DFT results

r2SCAN meta-GGA run on Zn2O(SO4) in C2/m finished: ΔE_hull = 14 meV atom⁻¹, E_coh = 4.08 eV/atom, D_calc = 4.06 g/cm3
r2SCAN+rVV10 run on C10H12Br6N4O in Fdd2 finished: nearest-neighbour H–Br distance = 2.22 Å
r2SCAN meta-GGA run on Cr2Ag2GeS6 (0 1 0) in #12, outermost layer half a layer of GeS2, subsurface AgCr finished: energy of occupied surface states above the valence band maximum = 0.33 eV, bulk CBM minus lowest unoccupied surface-state energy = 0.18 eV, isotropic part of the surface stress tensor (positive for tension) = 0.2 N/m
r2SCAN+rVV10 run on C7H10I2N2OSe in #2 finished: nearest-neighbour H–N distance = 1.02 Å, nearest-neighbour C–H distance = 1.08 Å, nearest-neighbour C–O distance = 1.23 Å, nearest-neighbour C–N distance = 1.34 Å, shortest C–C distance = 1.36 Å, nearest-neighbour C–Se distance = 1.87 Å
r2SCAN meta-GGA run on Ga3Ni2Ca3 in #11, scandium substitutional on calcium (9-fold site), 1 out of 12 finished: cell length a = 4.161 Å, lattice parameter b = 14.70 Å, length of lattice vector c = 5.709 Å, average distance from the dopant site to its 9 nearest neighbors = 2.986 Å, ΔV/V (per-atom volumes) = -1.667 %
r2SCAN+U and HSE06 run on K2PbNi(NO2)6 (potassium lead hexanitronickelate(II)) in #202 finished: max. polar LO freq. = 1379 cm-1
rev-vdW-DF2 run on Re2CoO8 in #147, neutral oxygen vacancy (1-fold site), 33 atoms per supercell finished: electronic DOS in a window of about ±0.4 eV centered on the Fermi energy = 0.385 states/eV per atom, spin polarization ratio near the Fermi energy = -77.24 %, net spin magnetisation per cell = 8.818 Bohr magnetons, maximum site-projected spin moment = 2.532 Bohr magnetons
r2SCAN meta-GGA run on Bi2PtFeZr2 in #122 finished: 4d orbital population per Zr atom (occupied states) = 3.1, occupied Zr 4d band center relative to the valence band maximum = -2.12 eV, 3d orbital population per Fe atom (occupied states) = 7.2, occupied Fe 3d band center relative to the valence band maximum = -0.93 eV, 5d orbital population per Pt atom (occupied states) = 8.9, occupied Pt 5d band center relative to the valence band maximum = -4.08 eV
r2SCAN meta-GGA run on NdNbO4 (neodymium orthoniobate) in #15, absolute temperature 600 K finished: phonon thermal conductivity = 2.1 W m⁻¹ K⁻¹, isotopically pure lattice thermal conductivity = 2.1 W m⁻¹ K⁻¹, κL at 100 nm grain size = 1.9 W m⁻¹ K⁻¹, lattice thermal diffusivity = 0.73 mm²/s, CV/V = 2.86 MJ/(m³ K), heat-capacity-weighted relative anharmonic linewidth (% of phonon frequency) = 6.0
r2SCAN+rVV10 run on SnO (tin(II) oxide) in #31 finished: average volume per atom = 19.0 A^3/atom [experiment: SnO (P4/nmm): volume 17.48 Å³/atom (diffraction)]
r2SCAN meta-GGA run on Rh2Nb2Mg in #127 finished: magnitude of the Nb quadrupole coupling constant = 53.5 MHz, highest Nb NQR frequency = 8.67 MHz, Vzz(Rh) = 0.93 ×10²¹ V/m², asymmetry parameter of the electric field gradient at Rh = 1
r2SCAN+rVV10 run on SrNiGa3 in I4mm, (100) surface, 10.7 Å film finished: workfunction = 3.81 eV
r2SCAN meta-GGA run on CaC2 (calcium dicarbide) in #139 finished: formation enthalpy = -0.14 eV/atom [experiment: formation enthalpy -62.7 kJ/mol, or -0.217 eV/atom (298 K)]
r2SCAN meta-GGA run on InZn2Au2 in #139 finished: average volume per atom = 18.4 A^3/atom
r2SCAN meta-GGA run on Ir3Rh3V2 in #38 finished: V 3d projected DOS at the Fermi level (states/eV per V atom) = 0.35, Rh 4d projected DOS at the Fermi level (states/eV per Rh atom) = 0.46, Ir 5d projected DOS at the Fermi level (states/eV per Ir atom) = 0.36
r2SCAN+rVV10 run on MnCuP2Se6 in #5 finished: EF-referenced center of mass of the occupied Se 4p partial DOS = -3.29 eV